crystal & space group & case & functional & remark & result & expt. \\
\hline
SrMgCr(PO$_4$)$_2$ & P$\bar{1}$ & - & r²SCAN+U & - & minimum phosphorus–oxygen bond distance d$_{min}$ 1.51 Å; minimum chromium–oxygen bond distance d$_{min}$ 1.98 Å; minimum magnesium–oxygen bond distance d$_{min}$ 2.06 Å; minimum strontium–oxygen bond distance d$_{min}$ 2.50 Å & - \\
MgCdTeSe & R3m & - & r²SCAN+rVV10 & - & heat of formation -0.92 eV per atom & - \\
Zr$_2$CI$_2$ & P$\bar{3}$m1 & - & r²SCAN+rVV10 & - & density 6.49 g/cc; signed distance to the hull of all other phases (positive above) -1 meV atom⁻¹; E$_{coh}$ 5.59 eV per atom; total DOS at the Fermi energy 0.15 per eV per atom & - \\
BPSe$_4$ & I222 & - & r²SCAN+rVV10 & - & hole effective mass along the a axis 0.86 mₑ; hole effective mass along the c axis 1.6 mₑ; effective hole mass parallel to b 1.9 mₑ & - \\
Cs$_2$Mg$_2$AsSb & P4mm & - & N12 & - & calculated bandgap 0.92 eV & - \\
Tb$_2$Ni$_2$Zn & Immm & - & DFT (r2SCAN) & - & Fermi-level density of states 0.57 per eV per atom & - \\
AuCrF7 & P21 & - & r²SCAN+U+rVV10 & the magnetic order is undecided & total magnetic moment per atom 0.22 μ_B/atom & - \\
LiEuUF$_8$ & I$\bar{4}$ & - & hybrid DFT (HSE06) & - & calculated bandgap 1.00 eV & - \\
Sc$_2$RuB$_6$ & Pbam & - & DFT (r2SCAN) & - & ⟨V$_{Bader}$⟩(Sc) 9.2 Å³; ⟨V$_{Bader}$⟩(Ru) 14.2 Å³; ⟨V$_{Bader}$⟩(B) 8.9 Å³ & - \\
La$_5$Ga$_2$Sn$_5$ & C2/m & - & DFT (r2SCAN) & - & ω$_p$ 2.18 eV; rms Fermi velocity ⟨v_F²⟩^(1/2) 3.41 ×10⁵ m/s; figure of merit ρ$_{0λ}$ 37.9 ×10⁻¹⁶ Ω m²; minimum plasma frequency 1.99 eV; max. plasma freq. 2.35 eV; ρλ product along the best axis 33.0 ×10⁻¹⁶ Ω m² & - \\
YPSe$_3$S & P$\bar{1}$ & - & r²SCAN+rVV10 & - & elastic stiffness constant C$_{45}$ 0.5 GPa; elastic stiffness constant C$_{46}$ -2.3 GPa; elastic stiffness constant C$_{56}$ 2.8 GPa & - \\
spinel Tm$_2$CdS$_4$ & - & using the r²SCAN-relaxed structure & G₀W₀@PBE & 4f levels left out & calculated minimum vertical gap between the valence and conduction bands 2.45 eV & band gap = 2.4 eV (spinel) \\
rocksalt KBr & - & based on the r²SCAN-rVV10 crystal structure & AFQMC, under hydrostatic pressure & in a supercell of 8 atoms, carried to the infinite crystal by the RPA & K$_0$ 16 GPa & bulk modulus = 15.2 GPa (295 K, average of room-temperature measurements in Landolt-Börnstein) \\
Zn$_4$BeS$_5$ & I$\bar{4}$m2 & - & DFT (r2SCAN) & - & mass-specific heat capacity at room temperature 0.510 J/(g K) & - \\
Ba$_4$RuIr$_2$O$_{10}$ & Cmc2$_1$ & - & DFT (r2SCAN) & - & elastic stiffness constant C$_{11}$ 179 GPa; elastic stiffness constant C$_{12}$ 75.0 GPa; elastic stiffness constant C$_{13}$ 74.4 GPa; elastic stiffness constant C$_{22}$ 192 GPa; elastic stiffness constant C$_{23}$ 79.4 GPa; elastic stiffness constant C$_{33}$ 153 GPa & - \\
C$_8$H$_6$Cl$_2$LiN$_2$O$_5$ & P$\bar{1}$ & - & hybrid DFT (HSE06) & - & calculated minimum vertical gap between the valence and conduction bands 1.26 eV; calculated band gap including spin-orbit coupling 1.25 eV & - \\
Ba$_2$FeS$_3$ & Pnma & - & r²SCAN+rVV10 & - & average second-order on-site IFC of Ba atoms 75 N/m; average second-order on-site IFC of Fe atoms 112 N/m; average second-order on-site IFC of S atoms 91 N/m & - \\
Mn3TeO8 & C2/m & - & r²SCAN+U+rVV10 & - & conduction-band effective mass at 20° from [101] 0.67 mₑ; electron effective mass along [010] 1.9 mₑ & - \\
cubic Pd$_3$Sn(100)/tetragonal BaTe$_3$(001) junction & - & - & r²SCAN+rVV10 & this method failed a lab check: work of separation & work of separation 2.07 J m⁻² & - \\
La$_2$Sc$_2$Ge$_2$C & I4/mmm & - & DFT (r2SCAN) & - & Im ε$_{inter}$ at ħω = 3 eV 10; Im ε$_{inter}$ at ħω = 5 eV 8.7 & - \\
SrAg2Sn2 & I4/mmm & - & DFT (r2SCAN) & metallic, and in good metals electrons carry most of the heat & ratio of bulk modulus to shear modulus 3.78; longitudinal wave speed c$_L$ 3.28 km s⁻¹; minimum lattice thermal conductivity 0.39 W/mK & - \\
C$_{14}$H$_{22}$I$_2$N$_2$O$_4$PtS$_2$ & P$\bar{1}$ & - & r²SCAN+rVV10 & - & elastic stiffness constant C$_{11}$ 16.7 GPa; elastic stiffness constant C$_{12}$ 9.6 GPa; elastic stiffness constant C$_{13}$ 12.0 GPa; elastic stiffness constant C$_{22}$ 19.8 GPa; elastic stiffness constant C$_{23}$ 11.2 GPa; elastic stiffness constant C$_{33}$ 18.3 GPa & - \\
MnRuBr$_6$ & C2/m & - & r²SCAN+rVV10 & - & average DOS within approximately ±0.2 eV of the Fermi level 0.332 states/eV per atom; spin polarization near E$_F$ -9.61 %; max. atomic spin moment m$_s$ 4.417 μB & - \\
Ta2Nb5Mo4 & C2/m & - & DFT (r2SCAN) & - & abs. cross section per particle volume (small sphere in water, 400–700 nm) 11 μm²/μm³; abs. cross section per particle volume (small sphere in water, 700–1350 nm) 4.2 μm²/μm³ & - \\